First-principles data

GaAl₆BN₈ (space group P-4m2, tetragonal) by DFT (r2SCAN) -> volume per atom 9.9 Å³/atom
V₃Nb₃Pt₂ (space group R32, rhombohedral) by SevenNet-0 (machine-learned potential) -> volume per atom 15.8 Å³/atom
Pd₆C (space group C2/c, monoclinic) by DFT (r2SCAN) -> volume per atom 14.0 Å³/atom
NbNi₂Al₃ (space group P4/mmm, tetragonal) by DFT (PBEsol) -> volume per atom 13.2 Å³/atom
Ca₃Ni₈In (space group R3m, rhombohedral) by DFT (r2SCAN) -> volume per atom 14.6 Å³/atom
half-Heusler ZrPtPb by PET-OMAD-S (machine-learned potential) -> volume per atom 22.1 Å³/atom
TiV₃C₂P₂ (space group P3m1, trigonal) by DFT (r2SCAN) -> volume per atom 11.4 Å³/atom
CdHgZn₂Se₄ (space group P3m1, trigonal) by PET-OMAD-S+D3(BJ) (machine-learned potential) -> volume per atom 24.5 Å³/atom
Hg₃Se₂S (space group Cc, monoclinic) by hybrid DFT (HSE06) -> volume per atom 28.2 Å³/atom
Cu2Si (space group Immm) by HISS -> volume per atom 12.2 Å³/atom
Lu5Au2Te2 (space group Cmce) by r²SCAN+rVV10 -> volume per atom 25.0 Å³/atom [experimental value: volume 25.13 Å³/atom (293 K, diffraction)]
Zn₃InN₃ (space group P2, monoclinic) by DFT (r2SCAN) -> volume per atom 12.9 Å³/atom
HfTi2PtN (space group P4/mmm) by DFT (r2SCAN) -> volume per atom 14.6 Å³/atom
AlSbTe (space group Pnma, orthorhombic) by r²SCAN+rVV10 -> volume per atom 32.0 Å³/atom
MgRuSi (space group P4/nmm) by DFT (r2SCAN) -> volume per atom 16.7 Å³/atom
Ga2CO (space group P-4m2) by AM05 -> volume per atom 12.1 Å³/atom
NiB₄ (space group R-3m, rhombohedral), +1.6% biaxial strain in the (0001) plane by DFT (PBEsol) -> volume per atom 7.4 Å³/atom
Zn₂Si₂SbAs₃ (space group C2, monoclinic) by DFT (r2SCAN) -> volume per atom 22.9 Å³/atom
In₄P₃N (space group P-43m, cubic) by DFT (r2SCAN) -> volume per atom 22.9 Å³/atom
ScS2 (space group C2/m) by DFT (r2SCAN) -> volume per atom 19.7 Å³/atom
TiMo2Se6 (space group P3m1), -1% biaxial strain in the (0001) plane by rVV10 -> volume per atom 21.4 Å³/atom
In₂Ga₃P₃As₂ (space group R3m, rhombohedral) by PET-OMAD-S (machine-learned potential) -> volume per atom 23.3 Å³/atom
Mg₉Ag₁₁In₄ (space group Cmmm, orthorhombic) by DFT (r2SCAN) -> volume per atom 19.1 Å³/atom
Ta5MoN6 (space group P-6) by N12 -> volume per atom 11.0 Å³/atom
ZrCu₃Si₂ (space group C2/m, monoclinic) by DFT (r2SCAN) -> volume per atom 14.0 Å³/atom
Mn₄Ni₄GeSi₃ (space group Pm, monoclinic) by DFT (r2SCAN) -> volume per atom 12.2 Å³/atom
Li₆FeBr₈ (space group I4/mmm, tetragonal) by r²SCAN+U -> volume per atom 21.9 Å³/atom
Li2ZnTiO4 (space group C2/m), no spin by r²SCAN+U -> volume per atom 9.2 Å³/atom
TaCoGa (space group P-6m2, hexagonal) by DFT (r2SCAN) -> volume per atom 14.0 Å³/atom
ZrVCu2Ga4 (space group P4mm), +3% uniaxial strain along [100] by PET-OMat-S (machine-learned potential) -> volume per atom 15.8 Å³/atom
Mn₂CrSe₆ (space group C2/m, monoclinic) by r²SCAN+rVV10 -> volume per atom 21.3 Å³/atom
Sc₄AgAl₃ (space group P4/mmm, tetragonal) by DFT (r2SCAN) -> volume per atom 19.4 Å³/atom